Simulation summary

Calculations on Zn2CdSSe2 (I-4m2) with GGA-PBEsol yield an orientationally averaged effective hole mass (harmonic average) of 0.230 mₑ, a Voigt–Reuss–Hill shear modulus of 23.85 GPa, a VRH Young's modulus of 63.71 GPa, a stiffness matrix element C11 of 103.6 GPa and a stiffness matrix element C12 of 34.20 GPa.
Calculations on α-LiFeO2-type InLiO2 (+1% equibiaxial strain in (001)) with WC yield an orientationally averaged effective hole mass (harmonic average) of 1.264 mₑ.
Calculations on ordered AlP0.5As0.5 (P3m1) (+2.4% equibiaxial strain in (11-20)) with GGA-PBE yield an orientationally averaged effective hole mass (harmonic average) of 0.296 mₑ, a strain-induced change in total energy of 12.00 meV atom⁻¹ and a mean biaxial stress (tension positive) of 3.569 GPa.
With GGA-PBE, we obtain for Zn3SnO4 (Cm) (remark: doubtful) an orientationally averaged effective hole mass (harmonic average) of 1.558 mₑ.
Calculations on SbCl3 (R-3) (at a pressure of 1 GPa) with r²SCAN+D3(BJ) yield an orientationally averaged effective hole mass (harmonic average) of 1.981 mₑ.
Calculations on perovskite MgKH3 (uniaxial strain ε = -0.75% along [111]) with mBJ yield an orientationally averaged effective hole mass (harmonic average) of 1.121 mₑ.
Calculations on AgNO3 (R-3c) (keeping the NaNO3 lattice) with GLLB-SC yield an orientationally averaged effective hole mass (harmonic average) of 2.023 mₑ.
Calculations on ordered Mg0.5Hg0.5Se (P3m1) with mBJ yield an orientationally averaged effective hole mass (harmonic average) of 0.333 mₑ.
With r²SCAN+rVV10, we obtain for ScYAlN3 (P3m1) an orientationally averaged effective hole mass (harmonic average) of 0.430 mₑ.
With GGA-PBE, we obtain for AlH3 (R-3c) (at a pressure of 20 GPa) an orientationally averaged effective hole mass (harmonic average) of 0.706 mₑ.
With SCAN, we obtain for PdK2Br4 (P4/mmm) (uniaxial strain ε = +3% along [001]) (remark: doubtful) an orientationally averaged effective hole mass (harmonic average) of 3.560 mₑ.
Calculations on ordered Ge0.5Sn2.5N4 (Pm) with GLLB-SC (remark: doubtful) yield an orientationally averaged effective hole mass (harmonic average) of 3.066 mₑ.
Calculations on InGa3P4 (P-4m2) with GGA-PBEsol yield an orientationally averaged effective hole mass (harmonic average) of 0.195 mₑ, a Voigt–Reuss–Hill shear modulus of 46.18 GPa, a VRH Young's modulus of 116.0 GPa, a stiffness matrix element C11 of 149.2 GPa and a stiffness matrix element C12 of 29.74 GPa.
With LDA, we obtain for AlGaInP3 (P3m1) (uniaxial strain ε = +2.4% along [0001]) an orientationally averaged effective hole mass (harmonic average) of 0.230 mₑ, a strain-induced change in total energy of 5.418 meV atom⁻¹ and a stress along the uniaxial loading direction (positive for tension) of 3.400 GPa.
Calculations on rutile SnO2 (P42/mnm) (-1.5% biaxial (001) strain at constant perpendicular cell length) with PBEsol+SOC yield an orientationally averaged effective hole mass (harmonic average) of 1.341 mₑ.
Calculations on AgKGeO3 (C2/c) with GGA-PBEsol yield an orientationally averaged effective hole mass (harmonic average) of 1.026 mₑ and a highest Γ-point phonon frequency of the simulation cell of 757.7 1/cm.
Calculations on GeSi9 (R3m) with GGA-PBE yield an orientationally averaged effective hole mass (harmonic average) of 0.205 mₑ.
Calculations on GeS2 (I-42d) (keeping the GeSe2 lattice) with GGA-PBEsol yield an orientationally averaged effective hole mass (harmonic average) of 1.613 mₑ.
With BLYP, we obtain for BN (F-43m) an orientationally averaged effective hole mass (harmonic average) of 0.541 mₑ.
Calculations on BeHgS2 (R3m) (+3.6% uniaxial strain along [0001]) with GGA-PBEsol yield an orientationally averaged effective hole mass (harmonic average) of 0.239 mₑ, a Voigt–Reuss–Hill shear modulus of 30.71 GPa, a VRH Young's modulus of 79.64 GPa, a stiffness matrix element C11 of 95.65 GPa and a stiffness matrix element C12 of 38.26 GPa.
With GGA-PBEsol, we obtain for zircon-type CrCaO4 an orientationally averaged effective hole mass (harmonic average) of 4.758 mₑ, a Voigt–Reuss–Hill shear modulus of 29.47 GPa, a VRH Young's modulus of 78.48 GPa, a stiffness matrix element C11 of 143.7 GPa and a stiffness matrix element C12 of 23.04 GPa.
With r²SCAN, we obtain for Ga3InN4 (Cm) an orientationally averaged effective hole mass (harmonic average) of 0.390 mₑ.
Calculations on cubic BAs (F-43m) with GGA-PBEsol yield an orientationally averaged effective hole mass (harmonic average) of 0.232 mₑ, a Voigt–Reuss–Hill shear modulus of 129.0 GPa, a VRH Young's modulus of 296.3 GPa, a stiffness matrix element C11 of 277.8 GPa and a stiffness matrix element C12 of 71.67 GPa. Measurements on it find a shear modulus of 128 GPa (cubic), a Young's modulus of 388 GPa (cubic, single crystal), a C11 of 285 GPa (zinc blende, single crystal, surface acoustic waves and picosecond ultrasonics) and a C12 of 79.5 GPa (zinc blende, single crystal, from C11 and literature bulk modulus).
With GLLB-SC, we obtain for Ge4SSe3 (Pm) (-2.4% biaxial strain in the (001) plane) (remark: doubtful) an orientationally averaged effective hole mass (harmonic average) of 0.319 mₑ.